compound  space group  system  method  remark  theoretical electronic band gap [eV]  experiment
Sb4Te5Se  R-3m  -  r²SCAN+rVV10  without spin-orbit coupling  0.2  -
Nb6CoGa2  P-62m  -  r2SCAN  -  0.0  -
OsFr2F6  P-3m1, #164  -  HSE06  -  2.3  -
C10H10Cl4N2Pt  C2/m, #12  under an applied pressure of 1 GPa  HISS  -  2.6  -
Mg5STe4  I-4m2  (100) surface, 4.5 Å film  HSEsol  doubtful: the cells may differ in a second way, such as a distortion that only some of them made, so their differences needn't come from the stated change  3.1  -
RbAuCl4  C2/c  on the r2SCAN+rVV10 structure  G₀W₀@r²SCAN, plus r²SCAN's shift by spin-orbit coupling  -  4.2  optical gap 2.37 eV (layered ABX4 type, monoclinic, powder absorption spectroscopy)
ZrAg3F8  Pm-3m, #221  -  r2SCAN  -  0.0  -
CuYbPbSe3  Cmcm, #63  -  r2SCAN  -  0.0  -
IrAgCl2F4  C2/m, #12  -  HSE06  -  0.1  -
Y2SiSe(10-10)  R-3m, #166  4.7 Å slab  HSE06  -  0.0  -
AuY6Te3Se2  C2/m, #12  -  r²SCAN+rVV10  -  0.0  -
SrBiSe3  P212121  -  HSE06  -  0.9  -
YScC3N6  Cm  -  HSE06  -  3.2  -
NiZn2K3F9  P-3m1, #164  -  HSE06  -  6.3  -
TaLi8O6  P-1, #2  -  r2SCAN  -  0.7  -
Sc5PS5  C2/m, #12  -  r2SCAN  -  0.0  -
CdAu2F12  C2/c  -  HSE06  -  4.2  -
CsGaSe2  C2/c  -  LDA  -  2.3  -
Ag4O2N2S  Pna21, #33  -  HSE06  -  1.9  -
MgAl2Si2C4  P21/c  -  HSEsol  -  3.1  -
SnAuCa  Pnma, #62  -  r2SCAN  -  0.0  -
Ba3Au2Sn2  C2/m  -  HSE06  -  0.0  -
ordered BaAl1.5Ga0.5O4  P1, #1  -  HSE06  -  5.5  -
MgIn6Sn2  P-3m1  -  HSE06  -  0.0  -
Ta2Co2Pd  P4/mbm  -  r2SCAN  -  0.0  -
CdAgBa3S3F3  Pmm2, #25  -  G0W0 with spin-orbit coupling  -  2.9  -
GdBiO3  R-3  -  r2SCAN  -  3.1  GdBiO3 (fluorite-type cubic, Fm-3m): band gap 2.25 eV (powder, UV-Vis diffuse reflectance)
VTiTaN3  P-6, #174  -  r2SCAN  -  0.0  -
AlWO4(010)  P21/c, #14  6.8 Å slab  HSE06  -  0.0  -
AuTi3N  Pm-3m, #221  -  r2SCAN  -  0.0  -
Ga2ZnIr2Co2Fe  P4mm, #99  1/1 SL  PBEsol  -  0.0  -
ReMgSr2N4  P21/m, #11  -  HSE06  -  0.7  -